- Fe2O4Sr [P21/m]: r²SCAN+U magnetization M 0.00 μB per atom
- CoH6Li3 [P21/c]: GGA-PBE average volume per atom 7.2 Å³ per atom
- L21 GaHfNi2: DFT-LDA computed VBM–CBM gap 0.00 eV
- AgAlCl4 [C2/m], 2D slab, 2 layers: PET-OMat-S+D3(BJ) (machine-learned potential) energy of cleavage 0.22 J/m^2
- CdMg4N4Zn [Cmmm]: HSE computed VBM–CBM gap 2.36 eV
- HfTiO4 [I41/a]: r²SCAN0 computed VBM–CBM gap 6.03 eV [measured: HfTiO4 (orthorhombic, Pbcn): optical gap 3.42 eV (film, annealed, indirect allowed transition, XPS Hf:Ti 0.38:0.62, optical absorption)]
- Sn5Sr19Te24 [Pm], gap: HSE06, wavelength: 589, thickness: 500: r²SCAN+rVV10 with independent particles and HSE06's gap, at long wavelengths static refractive index in the independent-particle approximation 2.79, independent-particle birefringence Δn in the long-wavelength limit 0.208
- CoSiTa4 [P4/mcc]: r²SCAN average volume per atom 15.8 Å³ per atom
- AlGaN2 [P3m1]: GGA-PBEsol arithmetic mean of the Voigt and Reuss shear moduli 112.1 GPa, VRH Young's modulus 282.4 GPa, elastic constant C11 361.7 GPa, elastic constant C12 133.1 GPa, elastic constant C13 98.32 GPa
- C2Ca [I4/mmm]: DD-RSH-CAM computed VBM–CBM gap 3.83 eV
- O2Te [P-421m]: r²SCAN+rVV10 signed distance to the hull of all other phases (positive above) 27 meV/atom
- HgO6V2 [P-1]: r²SCAN+rVV10 average volume per atom 12.9 Å³ per atom [measured: HgO6V2 (Pbca): volume 11.69 Å³/atom (293 K, diffraction)]
- antifluorite Rb2Se [Fm-3m]: r²SCAN+D4 conduction-band effective mass 0.33 m₀
- NaMnF3 [R3m]: r²SCAN+U theoretical density 3.16 g/cm³, signed distance to the hull of all other phases (positive above) 89 meV/atom [measured: NaMnF3 (Pnma): density 3.508 g/cm³ (X-ray density)]
- O6Sb2Zn [P-31m]: HSE computed VBM–CBM gap 3.47 eV [measured: O6Sb2Zn (P42/mnm): band gap 3.35 eV (powder, UV-vis diffuse reflectance)]
- O3Tc [Pmmm]: r²SCAN computed VBM–CBM gap 0.00 eV
- Bi2LaNa3 [P-3m1]: r²SCAN+rVV10 computed minimum direct band gap 1.29 eV
- BaMg5Sb4 [P-3m1]: r²SCAN average volume per atom 29.3 Å³ per atom
- zhangpeishanite (BaClF): PET-OMAD-S+D3(BJ) (machine-learned potential) lattice thermal conductivity at 300 K, averaged over x, y and z 3.509 W/(m·K), phonon thermal conductivity κph in the plane normal to c at 300 K 4.035 W/(m·K), lattice thermal conductivity in the c direction at 300 K 2.456 W/(m·K), average κL at 300 K (isotopically pure) 3.528 W/(m·K)
- BNb6Sn2 [P-62m]: a learned potential, which relaxed it where DFT didn't MLIP-relaxed volume 17.44 Å³ per atom, formation energy of the structure optimised solely with a machine-learnt potential -0.338 eV atom⁻¹, MLIP hull distance at the MLIP-optimized geometry 56 meV/atom
- O4TaTi [C2/m]: r²SCAN+rVV10 magnetization M 0.17 μB per atom
- Ga-doped Si (10^20.21 cm⁻³) grown at 450 °C: VASP (PBEsol with hybrid band edges) common logarithm of the number of holes per cubic centimeter 20.07, acceptor level above the valence band maximum 0.0431 eV, thermodynamic supersaturation 0.695 eV
- γ-CuTi, at 1.5 GPa: EAM (force field) average volume per atom 14.6 Å³ per atom [measured: CuTi (P4/nmm) at ambient pressure: volume 14.22 Å³/atom (diffraction)]
- GeSe, 2D slab: PW91 computed VBM–CBM gap 1.29 eV